| compound | space group | case | theory | mean atomic volume [A^3/atom] | lab value |
|---|---|---|---|---|---|
| cubic InYb<sub>3</sub>C | Pm-3m, #221 | uniaxial strain ε = -0.5% along [111] | GGA-PBEsol | 23.9 | - |
| triclinic Cu<sub>11</sub>Ba<sub>6</sub>F<sub>34</sub> | P-1, #2 | - | r2SCAN+U | 13.5 | volume = 13.69 Å³/atom (diffraction) |